DFT results

* Cu2K3HP4O14 in P-1: DFT-HSE06 ε_inf 2.49, refr. index 1.58, birefringence magnitude 0.118, optical reflectivity at photon energies below Eg 0.050, clamped-ion polarisability 25.6 Å³ per formula unit
* MnPt5Ge in P4/mmm: DFT-r2SCAN shortest Pt–Ge bond length 2.52 Å, shortest Mn–Pt bond length 2.77 Å
* Cu2La3(101) surface in I4/mmm, 10.7-Å-thick slab: DFT-r2SCAN workfunction 3.2 eV
* Sb2AlNAs2 in P-3m1: DFT-PBEsol E_form 0.2 eV per atom
* Pt5SSe4Te5 in P3m1, +0.5% biaxial strain parallel to (0001): DFT (LDA) theoretical band gap Eg 0.0 eV
* NiZrP in P6_3/mmc: DFT-HSE06 mean atomic volume 15 Å^3/atom
* sillimanite (Al2SiO5) in Pnma, nitrogen at the oxygen position (N(O)), 8d site (0.22, 0.01, 0.87), growth conditions most favorable to the defect: r2SCAN with HSE06 band edges (remark: further charges may be stable) ΔHf (EF = E_VBM + Eg/2) 1.81 eV
* Pb25Na2Se27 in I4mm, intermediate pair: DFT-r2SCAN (remark: doubtful) binding energy Eb of the defect pair (negative for attraction) 0.485 eV
* Ga5Pd in I4/mcm: DFT-r2SCAN incompressibility 87 GPa
* Zn3Ge5Re4O6N10(0001) surface in R3m: DFT-r2SCAN (remark: may be polar) surface energy per unit area 1.8 J m-2
* Ag4Sc3La in P4/mmm: DFT-r2SCAN density of electronic states at εF 0.71 per eV per atom
* SnPb2Se3 in Immm: r2SCAN shifted to the HSE06 gap+SOC theoretical blueshift of the absorption onset from the bandgap 0.01 eV, lowest photon energy with direct absorption coefficient α_dir ≥ 10 μm⁻¹ 0.76 eV, optical absorption coefficient for vertical transitions at a wavelength of 589 nm 53 per μm, ideal solar cell efficiency for a 0.5 μm thick absorber with direct absorption only 4.9 %
* TmTbNa2Se4 in P2/m: DFT-HSE06 (remark: 4f levels left out) theoretical band gap Eg 2.6 eV
* AlRbCs2Sb2 in Ibam: r2SCAN+rVV10 formation energy relative to the convex hull 0.0 meV per atom, energy of cohesion 2.55 eV per atom, mass per unit volume 4.11 g/cm3, formation energy E_f calculated with spin–orbit coupling (SOC) -0.595 eV per atom
* K3SiH7 in P4/mbm: DFT-r2SCAN theoretical direct gap Eg,dir 3.583 eV
* TiCdNa2O4(100) surface in I-4, 5.1-Å-thick slab: DFT (LDA) theoretical band gap Eg 2.3 eV
* sodium hexafluoroantimonate(V) in Fm-3m, (111) face, outermost layer a half layer of Na, subsurface 3 F: DFT-r2SCAN energy of occupied surface states above the valence band maximum 0.22 eV, direction-averaged surface stress (tensile positive) -0.1 N/m
* BaNiO3-type barium titanium trisulfide: DFT-r2SCAN mean atomic volume 23 Å^3/atom [expt.: volume = 22.92 Å³/atom (diffraction)]
* ZnAuRhHf in I-4m2: DFT-r2SCAN mean atomic volume 16 Å^3/atom
* alpha-trisilicon tetranitride in P31c, beryllium at the silicon position (Be(Si)), Wyckoff site 6c, atomic coordinates 0.09, 0.83, 0.29: DD-RSH-CAM (remark: further charges may be stable) (0/-) CTL above the VBM 1.59 eV, (0/-) CTL below the CBM 5.70 eV, (-/2-) CTL above the VBM 2.44 eV, (-/2-) CTL below the CBM 4.86 eV
* C11H19Cl4N3O2Sn in P-1, 119Sn nuclear gamma resonance (NGR) spectrum: r2SCAN+rVV10 Sn isomer shift relative to CaSnO3 or SnO2 0.56 mm/s, ΔEQ(Sn) -0.22 mm/s, electric field gradient Vzz at Sn 2.65 ×10²¹ V/m², EFG asymmetry parameter η at the Sn site 0.06
* Bi2AsS2 in C2/m: GW (G0W0@r2SCAN) theoretical band gap Eg 0.8 eV
* ZnIr5W4 in P4/mmm: DFT-r2SCAN theoretical fundamental gap including spin–orbit effects 0.00 eV
* GaPtHf in P-62m: DFT-r2SCAN ρ × λ (worst axis) 591 ×10⁻¹⁶ Ω m²